* ordered Mg0.5Cd0.5O (space group R-3m), vacancy on the Mg sublattice (V_Mg), in the growth that favours it most: r2SCAN with HSE06 band edges ΔE_f(q = +4) with the Fermi energy at the VBM 4.05 eV, ΔE_f(q = +2) with the Fermi energy at the VBM 3.05 eV, ΔE_f(q = 0) with the Fermi energy at the VBM 4.67 eV, ΔE_f(q = -1) with the Fermi energy at the VBM 4.74 eV, ΔE_f(q = -2) with the Fermi energy at the VBM 5.84 eV
* RbNdMnTe3 (space group Cmcm): r2SCAN+rVV10 (remark: 4f levels left out) energy above hull (E_hull) 2 meV atom⁻¹, ρ_calc 5.17 g/cm3, total magnetic moment without the 4f contribution 0.00 μB per formula unit, heat of formation with spin-orbit effects included -1.298 eV atom⁻¹
* ordered AlSb0.5As0.5(102) slab (space group I-42d): r2SCAN+rVV10 specific surface energy 0.8 J m⁻²
* CdGaAsS (space group R3m), N on S's site, in the growth that favours it most: r2SCAN with HSE06 band edges E_form (E_F at midgap) 1.78 eV
* SnBiSe3 (space group R-3), +1.6% biaxial strain in the (0001) plane, other dimensions held: HSE06+D3 calculated E_g 0.6 eV
* chalcopyrite AgAlS2, interstitial S (S_i), in the growth that favours it most: r2SCAN with HSE06 band edges E_form (E_F at midgap) 1.72 eV
* Pd5Ge (space group C2/m): MACE-MPA-0 (machine-learned potential) cell volume per atom 15 A^3/atom
* Y3Pd20Ge6 (space group Fm-3m): r2SCAN meta-GGA cell volume per atom 16 A^3/atom
* Ir (001)–Ti-terminated PbTiO3 (100) interface: r2SCAN+rVV10 (remark: this method failed a lab check: a work of adhesion's change between two substrates) work of separation 1.84 J m⁻², W_ad (capped at 2γ_metal) 1.84 J m⁻², contact angle θ 119 °
* Lu3ScO6 (space group R-3), Zr substituting for Lu (Zr_Lu): r2SCAN with HSE06 band edges unpaired-spin count for q = +1 0.00, unpaired-spin count for q = 0 1, unpaired-spin count for q = -1 0.00, unpaired-spin count for q = -2 1
* Sc2Cu3Au (space group P4mm): r2SCAN meta-GGA interband ε_2 at 3 eV 10, interband ε_2 at 5 eV 9.8
* Ca2MoF8 (space group C2/m): r2SCAN+U vibrational free energy at 50 K 53 meV atom⁻¹, vibrational free energy at 100 K 51 meV atom⁻¹, vibrational free energy at 200 K 41 meV atom⁻¹, vibrational free energy at 298 K 21 meV atom⁻¹, vibrational free energy at 600 K -76 meV atom⁻¹, vibrational free energy at 1000 K -263 meV atom⁻¹
* Sc3Al5O12 (space group Ia-3d): r2SCAN meta-GGA (remark: without LO-TO splitting) highest optical phonon frequency at Γ 927 cm-1
* Ba8AgGa2 (space group C2/m): r2SCAN meta-GGA principal EFG component V_zz at the Ag site 6.28 ×10²¹ V/m², η of the EFG at Ag 0.54, principal EFG component V_zz at the Ga site -3.69 ×10²¹ V/m², η of the EFG at Ga 0.61, absolute value of eQV_zz/h at the gallium nucleus 15.3 MHz, highest ν_NQR(Ga) 8.10 MHz
* Cs3Y2NpTe6 (space group C2/m): HSE06 hybrid DFT calculated E_g (direct) 1.92 eV
* Ti2O (10-10) (P-3m1) on an AuSn4 (010) (Ccce) substrate: r2SCAN+rVV10 work of separation 2.91 J m⁻², d_min (film–substrate) 2.53 Å, work function difference (Ti2O minus AuSn4) -0.609 eV
* CrVO4-type VPO4 (space group Cmcm): Boltzmann equation in r2SCAN+U (remark: without scattering by spins) lattice thermal conductivity anisotropy κ_max/κ_min at 600 K (r2SCAN+U, BTE) 1.39, lowest directional κ_L at 600 K (r2SCAN+U, phonon BTE) 8.54 W/(m·K), r2SCAN+U direction-averaged lattice thermal conductivity κ_L at 600 K 9.84 W/(m·K)
* MgBeSn2P4 (space group I-4), Li substituting for Mg (Li_Mg), in the growth that favours it most: r2SCAN with HSE06 band edges E_form (E_F at midgap) 0.67 eV
* ordered Sr0.25Ca0.75Ge (space group Cm), +2% uniaxial strain along [100]: DFT (PBEsol) frequency of the lowest Γ-point optical mode (negative values denote imaginary frequencies) 81.22 cm-1
* Cu3ZrSe4 (space group Amm2): r2SCAN meta-GGA first-neighbor distance r(Cu–Se) 2.36 Å, first-neighbor distance r(Zr–Se) 2.62 Å
* Yb2Ru3Ga10 (space group P4/mbm): r2SCAN meta-GGA avg. Bader charge (Yb) 1.39 e, avg. Bader charge (Ru) -0.87 e, avg. Bader charge (Ga) -0.02 e
* Bi2ZnB2O7 (space group Pba2): HSE06 hybrid DFT cell volume per atom 12 A^3/atom [measured: volume = 12.13 Å³/atom (293 K, diffraction)]
* orthorhombic NaBF4: revTPSS ΔE_f -2.9 eV atom⁻¹ [measured: formation enthalpy = -1844.7 kJ/mol (298 K)]
* CuGaSi2P4 (space group I-42m): DD-r2SCANH with spin-orbit coupling calculated E_g 1.1 eV
* Ag2HgSnTeSe3 (space group P1): HSE06 hybrid DFT calculated E_g 0.6 eV
* BaPt3P2 (space group C2/m): r2SCAN meta-GGA energy above hull (E_hull) 0.0 meV atom⁻¹, atomisation energy per atom 5.25 eV atom⁻¹, ρ_calc 10.71 g/cm3, heat of formation with spin-orbit effects included -0.902 eV atom⁻¹
* Cu2CdSiSeS3 (space group Cm), (111) surface, ending in S over Si, from the bulk band edges: HSE06 hybrid DFT CBM depth below vacuum 3.9 eV
* VNbC2 (space group Pmm2): DFT (PBEsol) aggregate shear-wave velocity V_S 3.394 km s⁻¹, Debye temperature from elastic constants 525.4 K
* NiCuGa (space group Cm): r2SCAN meta-GGA N(E_F) 0.41 per eV per atom
* LaAg3Sb2 (space group P-3m1), +3.38% shear strain between [1-100] and [11-20]: SCAN0 calculated direct band gap 1.565 eV
* Sc on GaP(110): r2SCAN with HSE06 band edges (remark: this method failed a lab check: a barrier's change between two contacts on one III–V crystal; this method failed a lab check: a barrier's change between two nitrides or other such compounds on Si or Ge) Schottky barrier Φ_n 0.971 eV, Schottky barrier Φ_p 1.26 eV
* Ag4S3O3 (space group P1), +2% biaxial strain in the (100) plane: r2SCAN meta-GGA (remark: without LO-TO splitting) highest optical phonon frequency at Γ 515 cm-1